DFT results

* orthorhombic AgGe2P3 [Cmc2_1]: HSE06+D3 calculated minimum vertical gap between the valence and conduction bands 1.24 eV, D_calc 4.74 g/cm³, formation energy ΔEcp relative to the most competing phases 161 meV/atom
* Bi2FeInO6 [R3]: r2SCAN+U calculated E_gap 2.6 eV
* monoclinic Zr5RbS8 [C2/m], (20-1) surface plane: the study of adsorption in HSE06 (starting from r2SCAN's structures) HSE06 adsorption energy of H 0.22 eV
* LaAgAl [P-62m]: DFT-r2SCAN Al 3p electron count per atom (filled states) 2.3, DOS-weighted average of E − EF over occupied Al 3p states -2.22 eV
* Mg2Cu2AgZn5 [P4/mbm]: DFT-r2SCAN imaginary part of the dielectric constant due to interband transitions at 3 eV 7.1, imaginary part of the dielectric constant due to interband transitions at 5 eV 3.1
* orthoferrite FeSmO3: r2SCAN+U cell parameter a 5.626 Å, b-axis lattice constant 7.716 Å, lattice constant c 5.384 Å [experimental value: a = 5.592, b = 7.706, c = 5.398 Å (diffraction, on the paper's own axes)]
* monoclinic BiZr3Te [P2_1/m]: r2SCAN+rVV10 C11 156 GPa, C12 75.8 GPa, C13 40.7 GPa, C22 133 GPa, C23 52.1 GPa, C33 115 GPa
* Y2NpO6 [Immm]: DFT-HSE06 calculated minimum vertical gap between the valence and conduction bands 2.54 eV
* orthorhombic CrMgF5 [P2_12_12_1]: DFT-HSE06 maximum absolute site-projected moment within Cr spheres 2.38 μB
* amorphous Ge11Se81S8: r2SCAN with HSE06's shift (remark: a learned potential made the glass; this method failed a lab check: Tauc gap, between like materials) calculated band gap energy by the Tauc method 1.680 eV
* amorphous ZrO2, Pd on Zr's site: DFT-HSE06 (remark: this method missed its lab check; a learned potential made the glass; often inside a band) σ[ε_vert(-2→-3) − E_VBM] over sites 0.25 eV
* SiTe2 [I-42d]: r2SCAN+SOC (remark: The undoped crystal's own electrons and holes change the coefficient by 10 μV/K or more up to 10¹⁸ per cm³ at 900 K, and the second set's often at heavier doping and lower temperature too. Those values hang on the gap, and on giving electrons and holes the same relaxation time. r2SCAN usually makes a gap too narrow. HSE06 gives these bands a gap of 1.35 eV) undoped Seebeck coefficient α at 600 K (scattering rate ∝ DOS) 97 μV K⁻¹, undoped Seebeck coefficient α at 900 K (scattering rate ∝ DOS) -58 μV K⁻¹
* Ni5Fe4, (100) film, about 11 Å thick ({110} on the underlying cubic axes), with Mn for the outermost Fe: DFT-r2SCAN workfunction 4.1 eV
* MgNbIr2 [I4/mmm]: DFT-r2SCAN first-neighbor distance r(Mg–Ir) 2.73 Å, first-neighbor distance r(Nb–Ir) 2.73 Å
* CrV4S8 [P63/mmc]: DFT-r2SCAN ΔHf -1.1 eV atom⁻¹
* monoclinic ordered Sr0.75Ca1.25As [C2], +3.38% shear strain between [010] and [001]: DFT-PBEsol lowest optical phonon frequency at Γ (imaginary shown as negative) 34.73 cm-1
* triclinic Zr3As4O20 [P-1]: DFT-r2SCAN energy above the hull (EAH) 74 meV/atom, cohesive energy 5.04 eV atom⁻¹, D_calc 3.42 g/cm³
* monoclinic ordered TlGaS1.5Te0.5 [Pm]: DFT-PBEsol bulk modulus K 33 GPa
* monoclinic IrSb2 [P2_1/c], (010) surface plane, Sb termination above Ir: DFT-r2SCAN surface formation energy 1.2 J m⁻²
* orthorhombic ReYNa2N4 [I2_12_12_1]: DFT-r2SCAN mean Bader charge on sodium atoms 0.86 e, mean Bader charge on yttrium atoms 2.03 e, mean Bader charge on rhenium atoms 2.24 e, mean Bader charge on nitrogen atoms -1.50 e
* Aurivillius-phase Nb2Bi2SrO9 [Cmc2_1]: DFT-r2SCAN volume per atom 14 Å3/atom [experimental value: volume 13.53 Å³/atom (diffraction)]
* orthorhombic SnAuBa [Imm2], (010) surface plane: r2SCAN+rVV10 surface formation energy 0.9 J m⁻²
* BaZrN2 [P4/nmm], (100) surface, ending in BaZrN2 over BaZrN2, from the bulk band edges: DFT-r2SCAN E_vac − E_VBM 2.9 eV
* tetragonal Ta2Bi2BaO9 [I4/mmm], neutral O vacancy (VO), site 4d at 0 0.5 0.25, O-rich: DFT-r2SCAN (remark: Another defect let the crystal relax to a form that is 12 meV per atom lower, so the crystal is unstable at 0 K, and these numbers are for the undistorted form) formation enthalpy 4.3 eV
* YAgAl2 [Cmcm]: DFT-r2SCAN electric field gradient Vzz at Y 1.32 ×10²¹ V/m², (Vxx − Vyy)/Vzz at the Y site 0.22, electric field gradient Vzz at Ag 2.78 ×10²¹ V/m², (Vxx − Vyy)/Vzz at the Ag site 0.99, electric field gradient Vzz at Al 0.94 ×10²¹ V/m², (Vxx − Vyy)/Vzz at the Al site 0.52
* orthorhombic ordered SnTe0.75Se0.25 [Cmmm]: r2SCAN+rVV10 imaginary part of the dielectric constant due to interband transitions at 3 eV 16, imaginary part of the dielectric constant due to interband transitions at 5 eV 2.5
* trigonal Eu2H3I [P-3m1]: DFT-r2SCAN electric field gradient Vzz at Eu 6.86 ×10²¹ V/m², (Vxx − Vyy)/Vzz at the Eu site 0.00, magnitude of the Eu quadrupole coupling constant 150 MHz, Eu NQR frequency ν_NQR (highest line) 44.9 MHz, electric field gradient Vzz at I 11.8 ×10²¹ V/m², (Vxx − Vyy)/Vzz at the I site 0.00
* TiV12Al3 [Pmmm]: DFT-r2SCAN normalized volume derivative of the magnetic moment, (V/M)(dM/dV) 9.40
* monoclinic AlICl6 [P2_1], Be-on-Al substitution (BeAl), in equilibrium with the phases into which the crystal would decompose: r2SCAN+rVV10 with HSE06 band edges (remark: further charges may be stable) formation energy E_f of the defect with charge 0 for a Fermi level at the top of the valence band 0.18 eV, formation energy E_f of the defect with charge -1 for a Fermi level at the top of the valence band 1.93 eV
* TiV2C [Cmcm]: DFT-r2SCAN imaginary part of the dielectric constant due to interband transitions at 0.5 eV 52, imaginary part of the dielectric constant due to interband transitions at 0.75 eV 37, imaginary part of the dielectric constant due to interband transitions at 1 eV 32, imaginary part of the dielectric constant due to interband transitions at 1.25 eV 30, imaginary part of the dielectric constant due to interband transitions at 1.5 eV 27, imaginary part of the dielectric constant due to interband transitions at 2 eV 22
* hexagonal Al3Be3Sc2YSi3C9 [P6_3]: DFT-r2SCAN calculated E_gap 0.3 eV
* orthorhombic Ni3Zr2 [Fdd2]: DFT-r2SCAN C44 44.8 GPa, C55 56.0 GPa, C66 59.7 GPa